Computed values

1. B6O (R-3m), -1% biaxial strain in the (0001) plane: PBEsol (remark: doubtful) directionally averaged hole effective mass (harmonic mean) 0.560 m₀
2. KCu4As2 (R-3m): r2SCAN formation energy from the elements -0.23 eV/atom
3. half-Heusler HfPdSn: LDA directionally averaged hole effective mass (harmonic mean) 0.511 m₀
4. KTa3Te6 (R-3): optB86b-vdW net magnetization 0.00 μ_B/atom
5. Sc2OsAl3 (P63/mmc), no spin: r2SCAN mean atomic volume 17.1 Å^3/atom
6. Sr2Ag2Te (R-3m): r2SCAN+rVV10 net magnetization 0.00 μ_B/atom
7. tetragonal rubidium calcium fluoride: r2SCAN+rVV10 formation energy from the elements -3.76 eV/atom
8. Sr4SnTe5 (Imm2): r2SCAN net magnetization 0.00 μ_B/atom
9. Mo3SeS5 (Cm), sheet, 2 layers: LDA cleaving energy 0.35 J m⁻²
10. LiGa2Sn (Fm-3m): PBEsol formation energy from the elements -0.08 eV/atom
11. MgZr5Cu2 (P4/mmm): r2SCAN mean atomic volume 20.0 Å^3/atom
12. Ga4P3N (P-43m): PBEsol mean atomic volume 17.6 Å^3/atom
13. LiP5 (Cmc21): r2SCAN ρ 2.08 g cm⁻³, cohesive energy (E_coh) 3.29 eV/atom
14. Ba4Pd3P5 (R3): r2SCAN net magnetization 0.00 μ_B/atom
15. Cd5Te4Cl2 (P-4m2): r2SCAN+rVV10, averaged at 300 K average hole effective mass 0.69 m₀
16. NiAs-type TiAs (P63/mmc), started as NiAs type: r2SCAN near-Fermi-level density of states (DOS, window half-width ≈ 0.2 eV) 0.760 states/eV per atom, avg. Fermi velocity vF 3.137 10⁵ m/s, isotropic shear modulus μ (Hill approximation) 74.09 GPa, modulus of elasticity (Hill average) 185.7 GPa, c11 187.6 GPa, c12 68.55 GPa
17. W2Re2S4Te3Se (Pm): PBE+D3(BJ) net magnetization 0.02 μ_B/atom
18. Al2PAs (P3m1), +2.4% equibiaxial strain in (11-20), other strain components zero: PBEsol calculated minimum direct band gap 1.694 eV
19. K2CuFeF6 (Fm-3m): r2SCAN mean atomic volume 13.7 Å^3/atom
20. PbS (Pnma): r2SCAN+rVV10 mean atomic volume 26.2 Å^3/atom [expt.: PbS (Fm-3m): volume = 25.91 Å³/atom (150 K, diffraction)]
21. MnNi5Cu3Zn (Cm): r2SCAN mean atomic volume 11.2 Å^3/atom
22. delafossite LuAgO2 (R-3m): r2SCAN net magnetization 0.00 μ_B/atom
23. Cs2SiP2 (Ibam): an optimally tuned hybrid with spin-orbit coupling calculated bandgap energy 2.50 eV
24. TaO2 (P21/c), compare: mixture: RPBE V_RPBE 12.13 Å^3/atom, E_form (GGA-RPBE) -2.410 eV/atom [expt.: TaO2 (I41/a): volume = 11.31 Å³/atom (diffraction)]
25. Ag2IrNbS4 (R3m): r2SCAN+rVV10 ρ 6.79 g cm⁻³, energy relative to competing phases 41 meV per atom, cohesive energy (E_coh) 4.76 eV/atom
26. LiCaLuAu (F-43m): r2SCAN mean atomic volume 22.8 Å^3/atom
27. Pr3InO (Pm-3m): PBEsol, quasi-harmonic to first order average αL (PBEsol, 300–1000 K) 11.0 ppm/K, PBEsol coefficient of linear thermal expansion (CLTE) at room temperature, averaged over the three axes 10.3 ppm/K, average Grüneisen parameter at room temperature (PBEsol) 1.50, PBEsol thermal pressure coefficient at room temperature 2.41 MPa/K
28. Co2TeSe3 (P21): r2SCAN net magnetization 0.33 μ_B/atom
29. RuIr (P4/mmm): PET-OMAD-S (machine-learned potential) mean atomic volume 13.7 Å^3/atom
30. Ca7Bi2S10 (R-3m): HSE06 calculated bandgap energy 2.09 eV
31. SbPSO7 (P1), species: H2O: r2SCAN+rVV10 energy released on H2O uptake 1.22 eV per molecule, first-step H2O uptake by mass 6.1 %
32. ZrB4 (P4/mbm): r2SCAN net magnetization 0.00 μ_B/atom